Formula & Symmetry & System & Method & Calculated electronic band gap [eV] & expt. \\
\hline
Ni4Ta3 & I4/mmm & (100) slab, 4.7 Å film & HSE & 0.00 & - \\
PdSi64 & P-43m & - & HSE & 1.12 & - \\
Ru3As7P5 & P1 & - & PBE0 & 2.03 & - \\
UNa2O4 & Pbam & - & HSE & 3.84 & - \\
TaPt2S2Se4 & P3m1 & +1% uniaxial strain along [11-20] & HSE06+D3(BJ) & 0.00 & - \\
Ga15SbS16 & P3m1 & - & HSE06+D3 & 0.07 & - \\
SnSr2S3F2 & Pnma & - & BEEF-vdW & 2.13 & SnSr2S3F2 (orthorhombic): band gap = 3.06 eV \\
Rb2GeCl6 & Fm-3m & - & HSE & 3.26 & - \\
Ga4BSb5 & I-4m2 & - & BLYP+D3(BJ) & 0.00 & - \\
LaLiF4 & I41/a & - & HSE & 9.93 & - \\
Zr3Pb & I4/mmm & - & HSE & 0.00 & Zr3Pb (A15, Pm-3n): band gap = 0 eV (a metal, no gap) \\
InSb3SSe5 & Cm & - & HSE06+D3(BJ) & 0.93 & - \\
Cd2HgMgS4 & I-42m & - & HSE & 2.21 & - \\
ScHf2NbN4 & P2/m & - & HSE & 0.00 & - \\
GaZnPdIr2FeTi2 & I212121 & +2.4% uniaxial strain along [100], other dimensions held & GGA-PBEsol & 0.00 & - \\
BiAg2NaBr3Cl3 & P1 & - & WC & 2.26 & - \\
2H-NbS2 & P63/mmc & +2% uniaxial strain along [11-20], other dimensions held & r2SCAN+rVV10 & 0.00 & unstrained NbS2 (P63/mmc): band gap = 0 eV (a metal, no gap) \\
RhInLi2O4 & P2/m & - & HSE & 3.21 & - \\
Ag3FrO2 & P-3m1 & - & r2SCAN+rVV10 & 1.56 & - \\
Ge2N2O & Cmc21 & - & HSE & 4.53 & - \\
ZnGeO3 & R-3 & on the lattice of ZnSnO3 & GW (G0W0 from HSE06) & 3.32 & - \\
Sn2HfS6 & R-3 & at 2 GPa & HSE06+D3(BJ) & 1.20 & - \\
Mn4InAlC2 & P-6m2 & - & r²SCAN & 0.00 & - \\
BiAsSb2S3Te3 & Pm & on the lattice of ScBiSb2S3Te3 & MN12-SX & 0.35 & - \\